Calculated properties

NiPS3 in C2/m, #12; revPBE+D3 (remark: D3 may have made this false); V/N: 17 Å3/atom
Li5TaO5 (lithium tantalum oxide) in C2/m, #12; DFT-r2SCAN; V/N: 10 Å3/atom
Ti4SnSiC2 in P-6m2, #187; PET-OMat-S (machine-learned potential); V/N: 14 Å3/atom
Sr6YAl(BO3)6 in R-3, #148; DFT-r2SCAN; V/N: 12 Å3/atom
BaCdNH in P6_3mc, #186; DFT-r2SCAN; V/N: 19 Å3/atom
AcScMoO6 (actinium scandium molybdenum oxide) in P312, #149; DFT-r2SCAN; V/N: 14 Å3/atom
alpha-MnO2; MACE-MPA-0 (machine-learned potential) (remark: not the ground state); V/N: 12 Å3/atom; vs observed: volume 11.43 Å³/atom (diffraction)
Mo-Rh-Pt compound MoRhPt4 in C2/m, #12; DFT-r2SCAN; V/N: 15 Å3/atom